Calculated properties

At the HLE17 level, MgCdPb4S2Se4 in Cm shows a harmonic mean of the directional hole effective masses of 0.603 m0.
According to HSE06, Sb-for-Si substitution at the TiSi2(111)/Si(001) interface, TiSi2 in the C54 phase (1.12×10¹⁴ cm⁻²) (remark: an idealized interface; the same calculation in r2SCAN failed its lab check) has a relative energy when substituting for Si in the bulk-like region of Si (main interface site = 0) of 1.07 eV, a relative energy (Si site in the 3rd Si atomic layer vs. main interface site) of 0.34 eV, an energy on the substitutional site in the first atomic layer of Si relative to the main interface site of 0.00 eV and a ΔE(X_Si, bulk C54-TiSi2), referenced to the main interface site of 1.05 eV.
At the r2SCAN+rVV10 shifted to the HSE06 gap level, orthorhombic VS2 (vanadium sulfide) in Fmm2 shows a calculated absorption onset energy minus bandgap of 0.20 eV, a photon energy at which the direct absorption coefficient reaches 10 μm⁻¹ of 1.49 eV, a direct optical absorption coefficient α at λ = 589 nm of 25 per μm and a maximum theoretical PV efficiency for a 0.5-micrometer-thick absorber (direct absorption only) of 21.4 %.
At the r2SCAN level, NaLiB2N2H10 in P-1 shows a V/N of 8.7 Å3/atom. Experiment gives NaLiB2N2H10 (P-1) a volume of 9.06 Å³/atom (296 K, diffraction).